First-principles data

Within DFT (LDA), CoTe<sub>2</sub> (space group Pnnm) is found to have a cell volume per atom of 20.5 A^3/atom. Measurements on it find a volume of 21.60 Å³/atom (diffraction). BaGa<sub>2</sub>Ge<sub>2</sub> (space group I4/mmm) was studied in r2SCAN+rVV10, where its cell volume per atom equals 23.2 A^3/atom. CoPtF<sub>6</sub> (space group R-3) was studied in DFT-PBE, where its cell volume per atom equals 13.2 A^3/atom. In experiments on it, the volume is 12.46 Å³/atom (diffraction). Within SevenNet-l3i5 (machine-learned potential), ZrNbC (space group R3m) is found to have a cell volume per atom of 15.8 A^3/atom.